r2SCAN, harmonic run on NaPbF3 [R3c] finished: lattice vibrational entropy (r2SCAN, T = 298 K) = 161.5 J/(mol K), r2SCAN frequency of the highest-lying Γ phonon before the LO-TO correction = 335 1/cm, largest imaginary phonon frequency (r2SCAN, given as negative, 0 if none) = 0 1/cm, lowest optical phonon frequency ω_opt(Γ) in r2SCAN (< 0 if imaginary) = 82 1/cm, avg. phonon freq. (DFT, r2SCAN) = 192 1/cm, r2SCAN ZPE = 35.8 meV atom⁻¹
r2SCAN+DMFT at 600 K with a fixed double counting run on HfNi5 [F-43m] finished: proportion of states on the magnetic ions at the poorer edge of the DMFT band gap, defined as 0 if the gap is absent or set by a broad band = 0.00 %, electronic heat capacity coefficient by DMFT = 23.16 mJ/(mol K²)
r²SCAN run on Ru2AlSi [P4/mmm] finished: energy above the convex hull = 12 meV atom⁻¹, cohesive energy = 5.97 eV atom⁻¹, total density of states (TDOS) at E_F = 0.41 per eV per atom, γ_bare = 3.88 mJ/(mol K²), mass density = 8.44 g/cm³
PBEsol+DMFT run on MgV3N [Pm-3m], with the lattice vectors of MgTi3N finished: Sommerfeld constant = 62.30 mJ/(mol K²)
r2SCAN with the coupling to phonons run on LaIn3 [Pm-3m] finished: electronic specific heat coefficient γ calculated with r2SCAN = 8.66 mJ/(mol K²) [experiment: Sommerfeld coefficient = 6.28 mJ/(mol K²) (AuCu3 type)]
r²SCAN run on Y6SiP2Se3 [C2/m] finished: energy above the convex hull = 1 meV atom⁻¹, cohesive energy = 5.53 eV atom⁻¹, total density of states (TDOS) at E_F = 0.30 per eV per atom, γ_bare = 8.4 mJ/(mol K²), mass density = 4.98 g/cm³
r²SCAN run on Ca2MgPd2 [P4/mbm] finished: energy above the convex hull = 65 meV atom⁻¹, cohesive energy = 3.41 eV atom⁻¹, total density of states (TDOS) at E_F = 0.40 per eV per atom, γ_bare = 4.75 mJ/(mol K²), mass density = 4.63 g/cm³
r²SCAN run on ZrNiCuAl [P-3m1] finished: energy above the convex hull = 6 meV atom⁻¹, cohesive energy = 4.98 eV atom⁻¹, total density of states (TDOS) at E_F = 0.53 per eV per atom, γ_bare = 4.96 mJ/(mol K²), mass density = 6.71 g/cm³
r²SCAN run on Li2BaSiS4 [I-42m] finished: phonon contribution to the entropy (T = 50 K) = 19.2 J/(mol K), phonon contribution to the entropy (T = 100 K) = 63.2 J/(mol K), phonon contribution to the entropy (T = 200 K) = 148.8 J/(mol K), phonon contribution to the entropy (T = 298 K) = 213.6 J/(mol K), phonon contribution to the entropy (T = 600 K) = 343.2 J/(mol K), phonon contribution to the entropy (T = 1000 K) = 442.4 J/(mol K)
r²SCAN run on CeAm3O8 [R-3m] finished: energy above the convex hull = 7 meV atom⁻¹, cohesive energy = 6.04 eV atom⁻¹, total density of states (TDOS) at E_F = 0.55 per eV per atom, γ_bare = 15.6 mJ/(mol K²), mass density = 10.54 g/cm³, heat of formation with spin-orbit effects included = -3.333 eV atom⁻¹
r²SCAN run on molybdenum phosphide [Pnma] finished: superconducting energy gap = 0.16 meV, relative spread of the superconducting gap = 48 %, London length λ_L = 69 nm, coherence length ξ = 350 nm, renormalized Sommerfeld coefficient γ_0(1 + λ_ep) = 3.2 mJ/(K² mol of formula units), sum of the spin-up and spin-down DOS at the Fermi energy = 0.47 per eV per atom [experiment: MoP (P-6m2): Sommerfeld coefficient = 2.38 mJ/(mol K²) (from the heat capacity, on a single crystal)]
PET-MAD, harmonic, on a structure that the potential relaxed and DFT didn't run on La3CuO5 [P21/m] finished: MLIP ratio of the top to the bottom of the first phonon gap (1 if gapless) = 1.08, zero-point energy from a machine-learned potential = 48.1 meV atom⁻¹, vibrational contribution to the entropy at T = 298 K (ML potential) = 240.3 J/(mol K)
r²SCAN run on Y2Pd4InSi3 [P-4m2] finished: energy above the convex hull = 67 meV atom⁻¹, cohesive energy = 4.97 eV atom⁻¹, total density of states (TDOS) at E_F = 0.47 per eV per atom, γ_bare = 11.0 mJ/(mol K²), mass density = 7.36 g/cm³
PBEsol+DMFT run on VMo2Se2Te4 [P3m1] finished: Sommerfeld constant = 26.019 mJ/(mol K²)
r²SCAN run on IrSbP [P21/c] finished: heat capacity at constant volume (50 K) = 14.1 J/(mol K), heat capacity at constant volume (100 K) = 37.5 J/(mol K), heat capacity at constant volume (200 K) = 59.1 J/(mol K), heat capacity at constant volume (298 K) = 66.6 J/(mol K), heat capacity at constant volume (600 K) = 72.6 J/(mol K), heat capacity at constant volume (1000 K) = 74.1 J/(mol K)
r²SCAN run on La2RhSn6 [Amm2] finished: energy above the convex hull = 30 meV atom⁻¹, cohesive energy = 4.27 eV atom⁻¹, total density of states (TDOS) at E_F = 0.44 per eV per atom, γ_bare = 9.36 mJ/(mol K²), mass density = 7.36 g/cm³, heat of formation with spin-orbit effects included = -0.622 eV atom⁻¹